{"compound": "Ag3PTe4", "space_group": "Pmn21", "method": "HSE06 with spin–orbit coupling", "intrinsic thermopower at 600 K [μV/K]": -3, "intrinsic thermopower at 900 K [μV/K]": 31}
{"compound": "Ta3W2Ru", "space_group": "Cmm2", "method": "DFT (PBEsol)", "cell volume per atom [A^3/atom]": 16.2}
{"compound": "SnTiBa2O6", "space_group": "Fm-3m", "method": "MACE-MPA-0 (machine-learned potential)", "lowest zone-center optical phonon frequency (negative if imaginary) [cm^-1]": 122.8}
{"compound": "Mg5TeSe4", "space_group": "Immm", "method": "TASK", "reciprocal of the direction-averaged inverse hole effective mass [m_0]": 0.482}
{"compound": "Ba2LaF7", "space_group": "P21/c", "method": "hybrid DFT (HSE06)", "computed band gap [eV]": 8.79}
{"compound": "CuRb2S2", "space_group": "Immm", "method": "r2SCANh", "computed smallest direct gap [eV]": 1.38, "mass density [g/cm3]": 3.80, "decomposition energy ΔE_d (compound minus competing phases) [meV per atom]": 85}
{"compound": "alpha-Sn", "space_group": "Fd-3m", "system": "at 600 kelvin", "method": "DFT (r2SCAN)", "frequency at which the normalised accumulated lattice thermal conductivity reaches 50% [cm^-1]": 29, "frequency at which the normalised accumulated lattice thermal conductivity reaches 90% [cm^-1]": 71}
{"compound": "EuPd2S4O16", "space_group": "C2/m", "method": "DFT (r2SCAN)", "average QTAIM charge of Eu [e]": 2.27, "average QTAIM charge of Pd [e]": 1.17, "average QTAIM charge of S [e]": 4.08, "average QTAIM charge of O [e]": -1.31}
{"compound": "beta-SnF2", "space_group": "P212121", "method": "DFT (r2SCAN)", "electric field gradient V_zz at Sn [×10²¹ V/m²]": -22.1, "(V_xx − V_yy)/V_zz at the Sn site": 0.18}
{"compound": "CuYbRb2Cl6", "space_group": "Fm-3m", "method": "r2SCAN+rVV10", "Yb spin moment magnitude (with SOC) [μ_B]": 0.53, "Cu spin moment magnitude (with SOC) [μ_B]": 0.26, "total m_s (with SOC) [μB per formula unit]": 0.89}
{"compound": "Ti3PdC", "space_group": "C2/m", "method": "DFT (r2SCAN)", "total magnetic moment per atom [μB per atom]": 0.02}
{"compound": "Zn2CaP2", "space_group": "P-3m1", "experiment": "thermal conductivity 3.3 W/(m K) (295 K, experimental lattice thermal conductivity)", "method": "DFT (PBEsol)", "lowest zone-center optical phonon frequency (negative if imaginary) [cm^-1]": 88.66, "mean κ_lat (T = 300 K) [W/(m·K)]": 6.936, "in-plane (⊥ c) lattice thermal conductivity at 300 K [W/(m·K)]": 7.800, "c-axis component of the lattice thermal conductivity tensor at 300 K [W/(m·K)]": 5.210, "lattice thermal conductivity (κ_xx + κ_yy + κ_zz)/3 at 300 K with one isotope per element [W/(m·K)]": 7.165}
{"compound": "Bi2NiSc4", "space_group": "I4/mcm", "system": "(110) surface, spin-restricted", "method": "DFT (r2SCAN)", "vacuum work function [eV]": 4.78}
{"compound": "Ba2CuAgAs2", "space_group": "P-6m2", "method": "r2SCAN+rVV10", "energy separation between the two highest valence bands [eV]": 0.00}
{"compound": "InAlP2(110) with an Y3Si5 overlayer", "method": "r2SCAN with HSE06 band edges", "remark": "this method failed a lab check: a barrier's change between two contacts on one III–V crystal; this method failed a lab check: a barrier's change between two nitrides or other such compounds on Si or Ge", "n-type Schottky barrier [eV]": 0.86, "p-type Schottky barrier [eV]": 1.37}
{"compound": "(Al2O3)0.5(HfO2)0.387(Sc2O3)0.113 glass", "method": "r2SCAN+rVV10", "remark": "a learned potential made the glass", "phonon heat capacity C_v(100 K) in the harmonic approximation [J g⁻¹ K⁻¹]": 0.164, "phonon heat capacity C_v(150 K) in the harmonic approximation [J g⁻¹ K⁻¹]": 0.270, "phonon heat capacity C_v(200 K) in the harmonic approximation [J g⁻¹ K⁻¹]": 0.361, "phonon heat capacity C_v(250 K) in the harmonic approximation [J g⁻¹ K⁻¹]": 0.434, "phonon heat capacity C_v(300 K) in the harmonic approximation [J g⁻¹ K⁻¹]": 0.490, "phonon heat capacity C_v(400 K) in the harmonic approximation [J g⁻¹ K⁻¹]": 0.565}